Simulation summary

With r2SCAN with the coupling to phonons, we obtain for LaGe (space group Cmcm) an electronic heat capacity coefficient γ$_{el}$ (r2SCAN functional) of 4.33 mJ/(mol K²). Measurements on LaGe (Pnma) find a Sommerfeld coefficient of 5 mJ/(mol K²) (from the heat capacity, on a single crystal).

Calculations on Co$_6$BSiGe (space group P$\bar{6}$) with PBEsol+DMFT yield a Sommerfeld coefficient γ of 60.246 mJ/(mol K²).